Calculated properties

NaCl-type calcium monoselenide (CaSe), under an applied pressure of 1 GPa by GGA-PBEsol → average linear CTE at 300 K 13.51 ppm/K, Grüneisen coefficient at a temperature of 300 K 1.438, constant-pressure heat capacity (Cp) at 300 K 48.24 J/(mol K), S(298.15 K) 68.52 J/(mol K); vs measured: CaSe (B1, Fm-3m) at ambient pressure: standard entropy = 69.9 J/(mol K) (298 K); CaSe (Fm-3m) at ambient pressure: heat capacity = 11.5 cal/(mol K) (298.15 K)
rock-salt RbI (space group Fm-3m) by DFT-LDA → average linear CTE at 300 K 30.95 ppm/K, Grüneisen coefficient at a temperature of 300 K 1.491, constant-pressure heat capacity (Cp) at 300 K 51.50 J/(mol K), S(298.15 K) 112.96 J/(mol K); vs measured: linear thermal expansion coefficient = 39.2 10⁻⁶/K (283 K), Grüneisen parameter = 1.51 (NaCl structure, 298 K, thermal expansion data), heat capacity = 53.2 J/(mol K) (298.15 K, evaluated compilation), standard entropy = 118 J/(mol K) (298.15 K, evaluated compilation)
B2 ScRu (space group Pm-3m) by PET-OMAD-S (machine-learned potential) → average linear CTE at 300 K 8.966 ppm/K, Grüneisen coefficient at a temperature of 300 K 1.550, constant-pressure heat capacity (Cp) at 300 K 47.28 J/(mol K), S(298.15 K) 62.30 J/(mol K)
BeZnS₂ (beryllium zinc sulfide) (space group P4̄m2) by GGA-PBEsol → average linear CTE at 300 K 6.692 ppm/K, Grüneisen coefficient at a temperature of 300 K 0.856, constant-pressure heat capacity (Cp) at 300 K 82.48 J/(mol K), S(298.15 K) 88.68 J/(mol K)
Ba3PbF8 (space group Pm-3m) by GGA-PBEsol → average linear CTE at 300 K 20.88 ppm/K, Grüneisen coefficient at a temperature of 300 K 1.997, constant-pressure heat capacity (Cp) at 300 K 290.4 J/(mol K), S(298.15 K) 398.3 J/(mol K)
rock-salt ZrN (space group Fm-3m) by GGA-PBEsol → average linear CTE at 300 K 6.084 ppm/K, Grüneisen coefficient at a temperature of 300 K 1.775, constant-pressure heat capacity (Cp) at 300 K 39.92 J/(mol K), S(298.15 K) 37.32 J/(mol K); vs measured: linear thermal expansion coefficient = 7.03 10⁻⁶/K (ceramic, mean up to the stated temperature), heat capacity = 40.4 J/(mol K) (298 K), standard entropy = 9.3 cal/(mol K) (298 K)
rock-salt baria (BaO) (space group Fm3̄m) by PET-OMAD-S (machine-learned potential) → average linear CTE at 300 K 17.85 ppm/K, Grüneisen coefficient at a temperature of 300 K 2.066, constant-pressure heat capacity (Cp) at 300 K 48.74 J/(mol K), S(298.15 K) 75.10 J/(mol K); vs measured: linear thermal expansion coefficient = 12.8 10⁻⁶/K (NaCl type, mean coefficient on heating, labelled alpha-1000), Grüneisen parameter = 1.56, heat capacity = 47.3 J/(mol K) (298.15 K), standard entropy = 70.43 J/(mol K)
WC-type molybdenum monophosphide (MoP), under an applied pressure of 4 GPa by PET-OMAD-S (machine-learned potential) → average linear CTE at 300 K 5.976 ppm/K, linear thermal expansion coefficient perpendicular to the c axis at 300 K 7.959 ppm/K, CTE ∥ c at 300 K 2.009 ppm/K, Grüneisen coefficient at a temperature of 300 K 1.641, constant-pressure heat capacity (Cp) at 300 K 42.22 J/(mol K), S(298.15 K) 40.74 J/(mol K)
aluminum monophosphide (AlP) (space group I4̄m2) by PET-OMAD-S (machine-learned potential) → average linear CTE at 300 K 2.778 ppm/K, Grüneisen coefficient at a temperature of 300 K 0.412, constant-pressure heat capacity (Cp) at 300 K 41.46 J/(mol K), S(298.15 K) 43.12 J/(mol K); vs measured: AlP (F-43m): standard entropy = 11.3 cal/(mol K) (298 K); AlP (zinc blende, F-43m): linear thermal expansion coefficient = 4.5 10⁻⁶/K; AlP (zincblende, F-43m): heat capacity = 42 J/(mol K) (298.15 K)
LuTi₃H₈ (lutetium titanium hydride) (space group Pm3̄m) by PET-OMAD-S (machine-learned potential) → average linear CTE at 300 K 8.834 ppm/K, Grüneisen coefficient at a temperature of 300 K 1.252, constant-pressure heat capacity (Cp) at 300 K 117.89 J/(mol K), S(298.15 K) 126.8 J/(mol K)
rock-salt ScSe (space group Fm-3m) by GGA-PBEsol → average linear CTE at 300 K 14.14 ppm/K, Grüneisen coefficient at a temperature of 300 K 1.916, constant-pressure heat capacity (Cp) at 300 K 49.18 J/(mol K), S(298.15 K) 69.48 J/(mol K)
body-centered cubic elemental rubidium (Rb) by GGA-PBEsol (remark: doubtful) → average linear CTE at 300 K 68.97 ppm/K, Grüneisen coefficient at a temperature of 300 K 1.254, constant-pressure heat capacity (Cp) at 300 K 27.51 J/(mol K), S(298.15 K) 74.51 J/(mol K); vs measured: linear thermal expansion coefficient = 90 10⁻⁶/K (bcc, 298 K), Grüneisen parameter = 1.1 (bcc, 293 K), heat capacity = 30.8 J/(mol K) (293 K), standard entropy = 76.78 J/(mol K) (298.15 K)